Computed values

r2SCAN+rVV10 run on C4H6I2N2Zn (Cmcm), pressure: 4 GPa finished: mean atomic volume = 13.4 A^3/atom; vs observed: C4H6I2N2Zn (Cmcm) at ambient pressure: volume 17.37 Å³/atom (220 K, diffraction)